{"compound": "CuInSeS(010) surface", "space_group": "Cc, #9", "system": "terminated by Se over In, from the bulk band edges", "method": "DFT-r2SCAN", "valence band maximum below the vacuum level [eV]": 5.04}
{"compound": "Tl2CeP2S7(001) surface", "space_group": "P2_1/c, #14", "system": "terminated by S over S and Tl, from the bulk band edges", "method": "r2SCAN+rVV10", "valence band maximum below the vacuum level [eV]": 5.12}
{"compound": "ordered Sr1.5Ca0.5SiO4(310) surface", "space_group": "C2/c, #15", "method": "DFT-r2SCAN", "valence band maximum below the vacuum level [eV]": 5.03}
{"compound": "La3CuO6(012) surface", "space_group": "P2/m, #10", "system": "terminated by O over O and LaO, from the bulk band edges", "method": "DFT-r2SCAN", "valence band maximum below the vacuum level [eV]": 5.72}
{"compound": "dicesium sodium hexacyanocobaltate(10-1) surface", "space_group": "P2_1/c, #14", "system": "terminated by N over N, C and C, from the bulk band edges", "method": "DFT-HSE06", "valence band maximum below the vacuum level [eV]": 8.58}
{"compound": "diantimony triselenide(110) surface", "space_group": "Fdd2, #43", "system": "terminated by SbSe over Se, from the bulk band edges", "method": "r2SCAN+rVV10", "valence band maximum below the vacuum level [eV]": 4.55, "lab value": "Sb2Se3 (orthorhombic, Pbnm setting, Pnma): surface ionisation energy = 5.13 eV ((100) face, XPS valence band edge and secondary electron cut-off)"}
{"compound": "Fe2InO4(001) surface", "space_group": "P2/c, #13", "system": "terminated by a half-occupied layer of In over O, from the bulk band edges", "method": "DFT-HSE06", "valence band maximum below the vacuum level [eV]": 5.78}
{"compound": "ordered Ba0.8Sr0.2SnO3(102) surface", "space_group": "P4/mmm, #123", "system": "terminated by SnO2 over BaO, SnO2, BaO, SnO2, BaO, SnO2 and BaO, from the bulk band edges", "method": "DFT-r2SCAN", "valence band maximum below the vacuum level [eV]": 5.55}
{"compound": "KPbBi(001) surface", "space_group": "Pnma, #62", "method": "r2SCAN+rVV10", "valence band maximum below the vacuum level [eV]": 3.00}
{"compound": "barium metatantalate(100) surface", "space_group": "Pmma, #51", "system": "terminated by a half-occupied layer of BaO over O, from the bulk band edges", "method": "DFT-HSE06", "valence band maximum below the vacuum level [eV]": 6.44}
{"compound": "BeGeAsP(010) surface", "space_group": "Cc, #9", "method": "DFT-r2SCAN", "valence band maximum below the vacuum level [eV]": 5.40}
{"compound": "Be2Ge2AsP3", "space_group": "C2", "system": "(100) surface, ending in half a plane of P over BeGe, from the bulk band edges", "method": "DFT-r2SCAN", "valence band maximum below the vacuum level [eV]": 5.60}
{"compound": "Ba2PtO3(110) surface", "space_group": "Immm, #71", "system": "terminated by a half-occupied layer of O over Ba2PtO2, from the bulk band edges", "method": "DFT-HSE06", "valence band maximum below the vacuum level [eV]": 4.07}
{"compound": "BaSi2O5", "space_group": "Pnma", "system": "(210) surface, ending in half a plane of O over O and Ba, from the bulk band edges", "method": "DFT-r2SCAN", "valence band maximum below the vacuum level [eV]": 7.30}
{"compound": "KAuC2(110) surface", "space_group": "P4/mmm, #123", "system": "6.0 Å film", "method": "DFT-HSE06", "valence band maximum below the vacuum level [eV]": 5.64}
{"compound": "SbAlTe3(010) surface", "space_group": "P2_1/m, #11", "system": "8.1 Å film", "method": "DFT-HSE06", "valence band maximum below the vacuum level [eV]": 5.72}
{"compound": "Rb2LiGdH6(110) surface", "space_group": "Fm-3m, #225", "method": "DFT-r2SCAN", "valence band maximum below the vacuum level [eV]": 4.91}
{"compound": "BiCr3(BO3)4(11-23) surface", "space_group": "R32, #155", "system": "terminated by O (out of BO) over a half-occupied layer of B, Bi, a half-occupied layer of O, O, O (out of 3 O), a half-occupied layer of Cr, BO, 2 O, a half-occupied layer of O and Cr, from the bulk band edges", "method": "r2SCAN+U", "valence band maximum below the vacuum level [eV]": 5.79}
{"compound": "scheelite-type hafnium(IV) silicate(101) surface", "space_group": "I4_1/a, #88", "system": "terminated by HfO over O, from the bulk band edges", "method": "DFT-r2SCAN", "valence band maximum below the vacuum level [eV]": 6.63}
{"compound": "CoC4N6", "space_group": "Pnnm", "system": "(010) surface, ending in N over 2 C, from the bulk band edges", "method": "DFT-r2SCAN", "valence band maximum below the vacuum level [eV]": 6.38}
{"compound": "Sr4CoO6", "space_group": "R-3c", "system": "(11-20) surface, ending in 2 Sr over 2 O, from the bulk band edges", "method": "r2SCAN+U", "valence band maximum below the vacuum level [eV]": 3.47}
{"compound": "Gd2TiO5", "space_group": "Pnma", "system": "(101) surface, ending in O over Ti, from the bulk band edges", "method": "DFT-HSE06", "valence band maximum below the vacuum level [eV]": 7.12}
{"compound": "tin(II) sulfate(001) surface", "space_group": "Pnma, #62", "system": "terminated by 2 O over Sn and S, from the bulk band edges", "method": "DFT-HSE06", "valence band maximum below the vacuum level [eV]": 7.50}
{"compound": "rhodochrosite (MnCO3)", "space_group": "R-3c", "system": "(01-12) surface, ending in half a plane of CO over O, from the bulk band edges", "method": "DFT-HSE06", "valence band maximum below the vacuum level [eV]": 7.82}
{"compound": "Ca2Pb", "space_group": "Pnma", "system": "(100) surface, 7.4 Å film", "method": "DFT-HSE06", "valence band maximum below the vacuum level [eV]": 3.03}
{"compound": "Bi3SbO7(110) surface", "space_group": "P-1, #2", "method": "DFT-r2SCAN", "valence band maximum below the vacuum level [eV]": 4.97}
{"compound": "Ca2FeReO6(010) surface", "space_group": "P2_1/c, #14", "system": "11.1 Å film", "method": "DFT-PBEsol", "remark": "doubtful", "valence band maximum below the vacuum level [eV]": 4.24}
{"compound": "Ag2CdSiTe2Se2(101) surface", "space_group": "Fmm2, #42", "system": "terminated by Se over CdSi, from the bulk band edges", "method": "r2SCAN+rVV10", "valence band maximum below the vacuum level [eV]": 6.00}
{"compound": "CdIn2SiAs4(102) surface", "space_group": "I-42m, #121", "system": "terminated by As over CdIn2SiAs2, from the bulk band edges", "method": "r2SCAN+rVV10", "valence band maximum below the vacuum level [eV]": 5.25}
{"compound": "C10H8ClMnN3O2(100) surface", "space_group": "P-1, #2", "system": "terminated by 2 H over H, from the bulk band edges", "method": "DFT-HSE06", "valence band maximum below the vacuum level [eV]": 5.63}
{"compound": "VIrGe(100) surface", "space_group": "F-43m, #216", "system": "terminated by VGe over Ir, from the bulk band edges", "method": "DFT-HSE06", "valence band maximum below the vacuum level [eV]": 4.86}
{"compound": "ordered Ga0.75Al0.25N(001) surface", "space_group": "Pm, #6", "system": "terminated by GaN over AlN, from the bulk band edges", "method": "DFT-HSE06", "valence band maximum below the vacuum level [eV]": 6.35}